With r²SCAN, we obtain for TiPt9In2 [P4/mmm, tetragonal] an E_hull of 0.0 meV/atom, a cohesive energy (E_coh) of 5.68 eV atom⁻¹, a D(EF) of 0.58 per eV per atom, an unrenormalised electronic heat capacity coefficient of 16.6 mJ/(mol K²), a calculated density of 17.82 g/cm^3 and an energy of formation including the spin-orbit interaction of -0.600 eV atom⁻¹.
With r²SCAN, we obtain for Mg3Au3Zn2 [Immm, orthorhombic] an E_hull of 47 meV/atom, a cohesive energy (E_coh) of 2.71 eV atom⁻¹, a D(EF) of 0.28 per eV per atom, an unrenormalised electronic heat capacity coefficient of 5.28 mJ/(mol K²), a calculated density of 9.79 g/cm^3 and an energy of formation including the spin-orbit interaction of -0.432 eV atom⁻¹.
Calculations on Zn11GaSn [C2/m, monoclinic] with r²SCAN yield an E_hull of 101 meV/atom, a cohesive energy (E_coh) of 1.61 eV atom⁻¹, a D(EF) of 0.29 per eV per atom, an unrenormalised electronic heat capacity coefficient of 8.8 mJ/(mol K²), a calculated density of 7.31 g/cm^3 and an energy of formation including the spin-orbit interaction of 0.103 eV atom⁻¹.
Calculations on In5Te [Cmmm] with r²SCAN yield an E_hull of 135 meV/atom, a cohesive energy (E_coh) of 2.40 eV atom⁻¹, a D(EF) of 0.42 per eV per atom, an unrenormalised electronic heat capacity coefficient of 6.00 mJ/(mol K²), a calculated density of 6.82 g/cm^3 and an energy of formation including the spin-orbit interaction of -0.022 eV atom⁻¹.
Calculations on hexagonal ZnTe [P6_3mc, hexagonal] with r2SCAN+rVV10 yield a volume V at T = 300 K of 28.36 Å^3/atom, a density at 300 K of 5.65 g/cm^3, a static-lattice bulk modulus of 52 GPa, a bulk modulus of elasticity at 0 K of 51 GPa, a bulk modulus of elasticity at 300 K of 50 GPa and a heat capacity at constant pressure (T = 300 K) of 48.4 J/(mol K). Experimentally, it has a volume of 27.59 Å³/atom (diffraction). Experimentally, ZnTe (F-43m) has a density of 5.7 g/cm³ (300 K) and a bulk modulus of 51 GPa. Experimentally, ZnTe (cubic, F-43m) has a heat capacity of 51 J/(mol K) (300 K).
With a learned potential, harmonic, at constant volume, without any electrons' part, on a structure that the potential relaxed and DFT didn't, we obtain for Na4SrFe3P4O16 [P2_1/c, monoclinic] a harmonic heat capacity at 298 K by a learned potential of 493 J/(mol K).
With r²SCAN, we obtain for TiMn6Ge6 [P6/mmm, hexagonal] an E_hull of 31 meV/atom, a cohesive energy (E_coh) of 3.86 eV atom⁻¹, a D(EF) of 0.30 per eV per atom, an unrenormalised electronic heat capacity coefficient of 9.4 mJ/(mol K²) and a calculated density of 7.47 g/cm^3.
Calculations on CrCoP [Pnma, orthorhombic] with r²SCAN yield an E_hull of 0.0 meV/atom, a cohesive energy (E_coh) of 4.42 eV atom⁻¹, a D(EF) of 0.49 per eV per atom, an unrenormalised electronic heat capacity coefficient of 3.48 mJ/(mol K²) and a calculated density of 6.84 g/cm^3.
With r2SCAN+U, harmonic, we obtain for Cs2Mo4O13 [P6_3, hexagonal] an upper limit over lower limit of the lowest-frequency gap in the r2SCAN+U phonon spectrum (set to 1 without a gap) of 1.09, a vibrational zero-point energy at the r2SCAN+U level of 67.9 meV/atom, a phonon entropy at 298 K calculated with r²SCAN+U of 464 J/(mol K) and a CV/V (r2SCAN+U, harmonic, T = 298 K) of 1.59 MJ/(m³·K).
Calculations on NbGe2 [Fddd, orthorhombic] (spin-orbit: if heavy) with r2SCAN with the coupling to phonons yield a Sommerfeld coefficient γ (r2SCAN, SOC-corrected where applicable) of 3.56 mJ/(mol K²). In experiments on NbGe2 (P6222), the Sommerfeld coefficient is 7.35 mJ/(mol K²) (by heat capacity, on a single crystal).
With GGA-PBEsol, we obtain for TiTaWAl [F-43m, cubic] a lowest zone-center optical phonon frequency (negative if imaginary) of 149.0 cm⁻¹, a mean coefficient of linear thermal expansion at T = 300 K of 6.619 ×10⁻⁶ K⁻¹, an average Grüneisen parameter at 300 K of 1.580, an isobaric heat capacity at 300 K of 94.04 J/(mol K) and a 298.15 K entropy of 122.80 J/(mol K).
Calculations on Mg9InSn2 [P4/mmm, tetragonal] with r²SCAN yield an E_hull of 38 meV/atom, a cohesive energy (E_coh) of 2.16 eV atom⁻¹, a D(EF) of 0.32 per eV per atom, an unrenormalised electronic heat capacity coefficient of 9.1 mJ/(mol K²), a calculated density of 3.57 g/cm^3 and an energy of formation including the spin-orbit interaction of -0.130 eV atom⁻¹.
With r2SCAN+U, we obtain for BaNi2(AsO4)2 [R-3, rhombohedral] a constant-volume heat capacity (Cv, 50 K) of 43 J/(mol K), a constant-volume heat capacity (Cv, 100 K) of 108 J/(mol K), a constant-volume heat capacity (Cv, 200 K) of 194 J/(mol K), a constant-volume heat capacity (Cv, 298 K) of 242 J/(mol K), a constant-volume heat capacity (Cv, 600 K) of 296 J/(mol K) and a constant-volume heat capacity (Cv, 1000 K) of 313 J/(mol K).
Calculations on Sc4CBr5 [C2/m, monoclinic] with r2SCAN+rVV10 yield an E_hull of 0.0 meV/atom, a cohesive energy (E_coh) of 4.82 eV atom⁻¹, a D(EF) of 0.44 per eV per atom, an unrenormalised electronic heat capacity coefficient of 10.4 mJ/(mol K²) and a calculated density of 4.43 g/cm^3.
With r²SCAN, we obtain for Y3Mg3PtCuZn [P-6] an E_hull of 0.0 meV/atom, a cohesive energy (E_coh) of 3.69 eV atom⁻¹, a D(EF) of 0.78 per eV per atom, an unrenormalised electronic heat capacity coefficient of 16.47 mJ/(mol K²), a calculated density of 5.62 g/cm^3 and an energy of formation including the spin-orbit interaction of -0.519 eV atom⁻¹.
With r²SCAN, we obtain for HfMoSi [Pnma] an E_hull of 0.0 meV/atom, a cohesive energy (E_coh) of 6.29 eV atom⁻¹, a D(EF) of 0.38 per eV per atom, an unrenormalised electronic heat capacity coefficient of 2.73 mJ/(mol K²), a calculated density of 10.18 g/cm^3 and an energy of formation including the spin-orbit interaction of -0.742 eV atom⁻¹.
With r2SCAN+rVV10, we obtain for Ba2ZnS3 [Pnma, orthorhombic] a constant-volume heat capacity (Cv, 50 K) of 49.2 J/(mol K), a constant-volume heat capacity (Cv, 100 K) of 97.8 J/(mol K), a constant-volume heat capacity (Cv, 200 K) of 132.0 J/(mol K), a constant-volume heat capacity (Cv, 298 K) of 141.0 J/(mol K), a constant-volume heat capacity (Cv, 600 K) of 147.6 J/(mol K) and a constant-volume heat capacity (Cv, 1000 K) of 148.8 J/(mol K).
Calculations on Ba3Pd4P4 [Pmmm] with r²SCAN yield an E_hull of 28 meV/atom, a cohesive energy (E_coh) of 4.26 eV atom⁻¹, a D(EF) of 0.29 per eV per atom, an unrenormalised electronic heat capacity coefficient of 7.6 mJ/(mol K²) and a calculated density of 6.70 g/cm^3.
With r2SCAN+rVV10, we obtain for BaZnBiF [P4/nmm] an E_hull of 0.0 meV/atom, a cohesive energy (E_coh) of 3.76 eV atom⁻¹, a D(EF) of 0.07 per eV per atom, an unrenormalised electronic heat capacity coefficient of 0.72 mJ/(mol K²), a calculated density of 7.28 g/cm^3 and an energy of formation including the spin-orbit interaction of -1.906 eV atom⁻¹.
Calculations on Hf3TiCN3 [Pmmm, orthorhombic] with GGA-PBEsol yield a lowest zone-center optical phonon frequency (negative if imaginary) of 124.4 cm⁻¹, a mean coefficient of linear thermal expansion at T = 300 K of 6.429 ×10⁻⁶ K⁻¹, an average Grüneisen parameter at 300 K of 1.853, an isobaric heat capacity at 300 K of 157.04 J/(mol K) and a 298.15 K entropy of 160.88 J/(mol K).
With r²SCAN, we obtain for SrPd2 [P6_3/mmc, hexagonal] an E_hull of 32 meV/atom, a cohesive energy (E_coh) of 3.96 eV atom⁻¹, a D(EF) of 0.22 per eV per atom, an unrenormalised electronic heat capacity coefficient of 1.53 mJ/(mol K²) and a calculated density of 8.19 g/cm^3. In experiments on SrPd2 (Cu2Mg type (C15), Fd-3m), the density is 8.474 g/cm³.
Calculations on CaCoN3 [Pmma] with r²SCAN yield an E_hull of 49 meV/atom, a cohesive energy (E_coh) of 4.62 eV atom⁻¹, a D(EF) of 0.27 per eV per atom, an unrenormalised electronic heat capacity coefficient of 3.25 mJ/(mol K²) and a calculated density of 3.37 g/cm^3.
With r²SCAN, we obtain for Cr2Co3Ir3 [Amm2, orthorhombic] an E_hull of 89 meV/atom, a cohesive energy (E_coh) of 5.38 eV atom⁻¹, a D(EF) of 0.83 per eV per atom, an unrenormalised electronic heat capacity coefficient of 15.60 mJ/(mol K²), a calculated density of 13.93 g/cm^3 and an energy of formation including the spin-orbit interaction of -0.070 eV atom⁻¹.
Calculations on Nd3S4 [I4/mmm, tetragonal] with r2SCAN, quasi-harmonic to first order, at constant pressure, with the electrons' part, if any yield a r2SCAN-calculated heat capacity Cp at 300 K of 166.6 J/(mol K).